[r²SCAN] Sc3P2Se [P-3m1, no. 164]: states at the Fermi level = 0.24 per eV per atom
[HSE] Fe3Pb4O8Br [P4/mmm, no. 123]: calculated least direct gap = 2.78 eV, calculated band gap with spin-orbit coupling = 2.43 eV
[LDA] Sb2Si3S9 [P63/m, no. 176] (remark: doubtful: it includes the strain energy of another functional's geometry): formation energy = -0.5 eV/atom
[r2SCAN+U] MnO2 (manganese(IV) oxide) [Pbcn, no. 60]: gap slope with pressure = 1.8 meV/GPa, calculated gap slope with log volume = -0.42 eV, calculated least direct gap slope with log volume = -0.70 eV, log moment slope with log volume = 0.57, hydrostatic bulk modulus = 227 GPa [expt.: MnO2 (phase not stated): bulk modulus = 340 GPa (polycrystal, adiabatic, Birch-Murnaghan fit, initial density 4.31 g/cm3, shock-wave Hugoniot)]
[r²SCAN] ZnPd3Ca2Ge4 [P-4m2, no. 115]: unscreened plasma energy of free electrons = 5.32 eV, least unscreened plasma energy over polarisations = 4.17 eV, lowest plasmon = 13.81 eV, plasmonic quality −ε1/ε2 at 633 nm = 1.0, sunlight absorbed by an opaque piece = 33 %, daylight through a 10 nm film = 45 %
[r2SCAN+rVV10 with HSE06 band edges] Cd3ZnTe4 [I-42m], Fe on Zn's site: unpaired electrons (charge +1) = 5, unpaired electrons (charge 0) = 4, unpaired electrons (charge -1) = 3
[r²SCAN] AlFe5Ti2B2 [P4/mbm, no. 127]: states at the Fermi level per eV per atom of its element (Ti 3d) = 0.31, states at the Fermi level per eV per atom of its element (Fe 3d) = 0.96, states at the Fermi level per eV per atom of its element (Al 3p) = 0.076, states at the Fermi level per eV per atom of its element (B 2p) = 0.081
[r²SCAN] In9Ir2Ba [P6/mmm, no. 191]: plasma frequency = 2.86 eV, rms Fermi velocity = 6.91 ×10⁵ m/s, resistivity times mean free path = 42.6 ×10⁻¹⁶ Ω m², lowest plasma frequency = 2.61 eV, highest plasma frequency = 3.29 eV, resistivity times mean free path along best axis = 33.5 ×10⁻¹⁶ Ω m²
[HSE06 + spin-orbit coupling] Bi2Cu2O2SeS [P4mm], holes: highest power factor over relaxation time (300 K) = 23 ×10¹⁰ W/(m K² s), highest power factor over relaxation time (600 K) = 45 ×10¹⁰ W/(m K² s), highest power factor over relaxation time (900 K) = 62 ×10¹⁰ W/(m K² s)
[HSE] V3W [Cmcm]: volume = 14 Å³/atom
[r²SCAN] Al10Ru2Ca (001) surface [Cmcm, no. 63], terminated by Al over Al and Ru2Al2: work function = 4.4 eV
[r²SCAN] Ti2NiS4 [Fd-3m, no. 227]: states at the Fermi level = 0.25 per eV per atom
[r²SCAN] Ag5Pt7 [Pmm2, no. 25]: states at Fermi level with spin-orbit coupling = 0.71 per eV per atom
[r2SCAN+rVV10] Ga2As2Te5 [P-3m1], (0001) surface: surface energy = 0.0 J/m2
[r²SCAN] Al9PtBa [P63/mmc, no. 194]: width of hyperbolic range = 0.00 eV, mean interband ε2 from 800 to 2500 nm = 55
[r2SCAN + spin-orbit coupling] Cu2K2GeS4 [P2/c, no. 13], n-type carriers: Seebeck coefficient at 900 K (doping 1e+18 per cm³) = -632 μV/K, Seebeck coefficient at 900 K (doping 1e+19 per cm³) = -435 μV/K, Seebeck coefficient at 900 K (doping 1e+20 per cm³) = -251 μV/K, Seebeck coefficient at 900 K (doping 1e+21 per cm³) = -112 μV/K
[r2SCAN + spin-orbit coupling] HgCd3Te4 [I-42m], holes (remark: The undoped crystal's own electrons and holes change the coefficient by 10 μV/K or more up to 10¹⁸ per cm³ at 600 K and up to 10¹⁹ at 900 K, and the second set's often at heavier doping and lower temperature too. Those values hang on the gap, and on giving electrons and holes the same relaxation time. r2SCAN usually makes a gap too narrow. HSE06 gives these bands a gap of 0.87 eV): highest power factor over relaxation time (with a coefficient of at least 100 microvolt per K, 900 K) = 30 ×10¹⁰ W/(m K² s)
[r2SCAN with HSE06 band edges] Mg2GeO4 (magnesium orthogermanate) [Fd-3m, no. 227], F-on-O substitution (FO), at the allowed chemical potentials that minimize its formation energy: formation energy with Fermi level at valence band top (charge +1) = -2.08 eV, formation energy with Fermi level at valence band top (charge 0) = 1.92 eV, formation energy with Fermi level at valence band top (charge -1) = 6.56 eV
[r²SCAN] TaAs (tantalum monoarsenide) [I41md, no. 109]: compliances at 0 K (S11 + S12) = 2.88 1/TPa, compliances at 0 K (S13) = -1.38 1/TPa, compliances at 0 K (S33) = 5.18 1/TPa
[PET-OMAD-S+D3(BJ) (machine-learned potential)] C6H8O4 [P1, no. 1]: volume = 9 Å³/atom [expt.: volume = 9.21 Å³/atom (293 K, diffraction)]
[TASK] Pd3Sc2Y [P4/mmm, no. 123]: density of states within about 0.2 eV of the Fermi level = 0.557 states/eV per atom
[r²SCAN] CsTlN2O6 [C2/c, no. 15]: energy above hull = 19 meV/atom, cohesive energy = 3.75 eV/atom, density = 3.87 g/cm³, formation energy with spin-orbit coupling = -0.795 eV/atom
[r2SCAN+D4+SOC] Ga5SbAs4 [I-4m2, no. 119]: volume = 24 Å³/atom
[r2SCAN+U] Cr4Co3LaO12 [Im-3, no. 204]: mean phonon frequency (La) = 146 cm-1, mean phonon frequency (Co) = 270 cm-1, mean phonon frequency (Cr) = 324 cm-1, mean phonon frequency (O) = 468 cm-1